[DFT-r2SCAN] Zr2Ni4AlSi3 (space group P-4m2): dNN(Ni–Si) = 2.19 Å, dNN(Ni–Al) = 2.30 Å, dNN(Zr–Si) = 2.90 Å
[DFT-r2SCAN] RbCuO2(110) surface (space group Cmcm), terminated by Rb over 2 O: Δz of surface Rb (positive away from the slab center) = -0.09 Å
[r²SCAN+U+rVV10] Cs3KMn2Cl8 (space group P-3m1): net magnetization = 0.00 μB/atom
[r²SCAN's bands fitted to HSE06's (with spin-orbit coupling)] B3 BeSe: bandgap of the input band structure (HSE06 with SOC) = 3.32 eV
[r²SCAN+rVV10] SrP (space group P-62m), neutral point defect Vac_Sr, 3f site (0.3, 0, 0), under Sr-rich conditions: defect formation energy = 4.46 eV
[DFT-r2SCAN] NiRh4ZnGa2 (space group P4/mmm): real permittivity ε′ at 633 nm = -1.8, imaginary part of the dielectric function at 633 nm = 25
[r²SCAN+U] KFeTi2O6 (space group C2/c): mean K Bader volume = 19.4 Å³, mean Fe Bader volume = 10.2 Å³, mean Ti Bader volume = 7.9 Å³, mean O Bader volume = 17.5 Å³
[GW (G0W0 from r²SCAN)] GaO (space group Immm): computed direct gap Eg^dir = 3.70 eV, QP weight at the VBM = 0.79, quasiparticle weight at the conduction band minimum = 0.82, computed energy gap including spin-orbit interaction = 3.70 eV, computed direct band gap with SOC = 3.70 eV
[DFT-r2SCAN] Cr3FeNi12 (space group P4/mmm): net magnetization = 0.91 μB/atom
[DFT-r2SCAN] NiPdZn4 (space group C2/m): incompressibility = 140 GPa
[r²SCAN+D3] SmCrO3 (space group Pnma): ΔEf = -3.22 eV atom⁻¹
[DFT-r2SCAN] YbAgO2 (space group R-3m): constant-volume specific heat capacity at 298 K = 0.267 J/g·K
[r²SCAN+rVV10] amorphous Si89Al11 oxynitride with 35% N (remark: a learned potential made the glass): κ_min (Cahill-Pohl, 300 K) = 1.3 W/(m·K), high-T Cahill-Watson-Pohl minimum thermal conductivity = 1.7 W/(m·K), speed of sound (longitudinal) = 7.74 km/s, transverse sound velocity = 4.49 km/s
[r²SCAN+rVV10] amorphous Se0.78S0.17Ge0.05 (remark: a learned potential made the glass): material density = 3.871 g cm⁻³, elastic modulus = 11.460 GPa, average coordination number = 2.097, bond length (mean) = 2.316 Å, energy of formation = 0.047 eV atom⁻¹
[DFT-r2SCAN] zinc-blende CdTe (space group F-43m), (100) surface: surface energy = 0.35 J/m^2
[r²SCAN+rVV10] Ba3Au2P4 (space group C2/m): free-carrier plasma frequency = 2.55 eV, rms electron group velocity at EF = 4.01 ×10⁵ m/s, ρλ = 35.1 ×10⁻¹⁶ Ω m², ωp,min = 1.28 eV, ωp,max = 3.28 eV, ρλ along the most favorable axis = 25.5 ×10⁻¹⁶ Ω m²
[DFT-PBEsol] MgSiO3 post-perovskite (space group Cmcm), +2% [010] uniaxial strain: lowest zone-centre optic mode frequency (negative when imaginary) = 190.4 cm⁻¹, relative permittivity εr (electronic contribution, averaged over directions) = 3.438, directionally averaged long-wavelength refractive index = 1.854; vs measured: unstrained MgSiO3 (Pbca): electronic permittivity = 2.69 (along b, 60 K, polarised infrared reflectance); unstrained MgSiO3 (clinoenstatite): refractive index = 1.654 (at 589 nm, single value for biaxial crystal)
[EAM (force field)] Ta6MoW4Co (space group Imm2): Voigt–Reuss–Hill shear modulus = 85.16 GPa, Hill Young's modulus EH = 225.3 GPa, highest Γ-point phonon frequency of the simulation cell = 217.6 cm⁻¹, energy of mixing ΔE_mix (reference states: Ta6Mo5Co and Ta6W5Co, both in space group Immm) = 1.529 meV/atom, ν_VRH = 0.323, aggregate compressional wave velocity VP = 4.435 km/s
[DFT-HSE06] Mg2PbO4 (space group C2/m) (remark: doubtful: it includes the strain energy of another functional's geometry): ΔEf = -1.89 eV atom⁻¹
[DFT-r2SCAN] Cu4W3MoO16 (space group P1): ΔEf = -1.76 eV atom⁻¹
[r²SCAN+rVV10] C16H14N8S2 (space group P21/c): conduction-band density-of-states effective mass = 3.6 m0, NC (300 K) = 1.7e+20 cm⁻³, spacing of the two lowest CBs = 0.00 eV, hole mass = 4.3 m0, valence band DOS mass = 4.1 m0, effective valence band density of states (300 K) = 2.1e+20 cm⁻³
[r²SCAN+rVV10] amorphous Hf64Si22Zr14 oxide (remark: a learned potential made the glass; this method failed its lab check; its conductivities tend to be low): AF thermal conductivity at 100 K = 0.374 W/(m·K), AF thermal conductivity at 150 K = 0.515 W/(m·K), AF thermal conductivity at 200 K = 0.621 W/(m·K), AF thermal conductivity at 250 K = 0.698 W/(m·K), AF thermal conductivity at 400 K = 0.827 W/(m·K), AF thermal conductivity at 500 K = 0.868 W/(m·K)
[r²SCAN+rVV10] NiSi(001) [Pnma]/BaNiF6(11-20) [R-3m]: shortest interatomic distance across the interface = 1.61 Å, interface dipole = -2.52 eV
[DFT-r2SCAN] SrMgPdGa (space group R3m): ΔEf = -0.54 eV atom⁻¹
[DFT-HSE06] BaP2S6 (space group C2/c): computed direct gap Eg^dir = 3.32 eV, computed energy gap including spin-orbit interaction = 3.08 eV
[DFT-HSE06] Ga2SiS (space group I-42d), point defect Sn_Ga (remark: further charges may be stable): transition level ε(-1/+1) measured from the VBM = 1.60 eV, transition level ε(-1/+1) measured down from the CBM = 0.51 eV
[DFT-r2SCAN] YPd7Ga2 (space group I4/mmm): dNN(Pd–Ga) = 2.51 Å, dNN(Y–Pd) = 2.89 Å
[DFT-r2SCAN] TiFe2Ni9 (space group P4/mmm): log-log slope of magnetic moment versus volume = 0.56, B = 211 GPa
[r²SCAN+rVV10] Sr3TaP3O (space group Pnma): Sr-projected mean phonon frequency = 120 cm⁻¹, Ta-projected mean phonon frequency = 156 cm⁻¹, P-projected mean phonon frequency = 248 cm⁻¹, O-projected mean phonon frequency = 435 cm⁻¹
[r²SCAN+SOC] Cu2GeSe3 (space group P31m), neutral point defect Vac_Ge, 36-atom simulation cell, with respect to the elemental phases (remark: doubtful: it includes the strain energy of another functional's geometry): defect formation energy = -0.22 eV
[DFT-r2SCAN] La5Si2BO13(110) surface (space group Pm), terminated by La over 3 O: γ_avg = 1.23 J/m^2, mean direction-averaged surface stress (tensile positive) = -0.8 N/m
[r²SCAN+rVV10] Sr4SnTe5 (space group I4): shear elastic modulus = 22.0 GPa, Young's modulus E = 54.8 GPa, lateral contraction ratio ν = 0.25, D_calc = 5.06 g cm⁻³, B = 35.9 GPa, A^U = 1.5